compound & symmetry & functional & remark & result & lab value \\
\hline
tetragonal W$_{2}$Mn$_{4}$BeB$_{2}$ & I4/mcm & DFT (r2SCAN) & - & mean atomic volume 11.1 Å3/atom & - \\
tetragonal Zr$_{2}$Ni$_{2}$Sn & P4/mbm & DFT (r2SCAN) & - & root mean square Fermi velocity 4.39 10⁵ m/s & - \\
NaAlMo2O8 & P-3m1 & DFT (r2SCAN) & - & ΔE$_{f}$ -2.40 eV atom⁻¹ & - \\
alpha-CsCl & - & DFT (LDA) & - & calculated smallest direct gap 4.965 eV & band gap = 8.3 eV \\
orthorhombic ScPt$_{2}$Ga & Cmcm & DFT (r2SCAN) & - & ΔE$_{f}$ -1.10 eV atom⁻¹ & - \\
KSi2O4Br & C2/m & r2SCAN+rVV10 & - & net magnetic moment μ 0.00 μ_B/atom & - \\
tetragonal ScSbO$_{4}$ & I4$_{1}$md & DFT-PBE & - & mean atomic volume 12.2 Å3/atom & - \\
Sr2VO(PO4)2 & Cc & r2SCAN+U & the magnetic order is undecided & site magnetic moment (max.) 0.75 μB; magnetization 0.07 T; energy of the lowest non-ferromagnetic order relative to the ferromagnetic state 0.0 meV per magnetic atom & - \\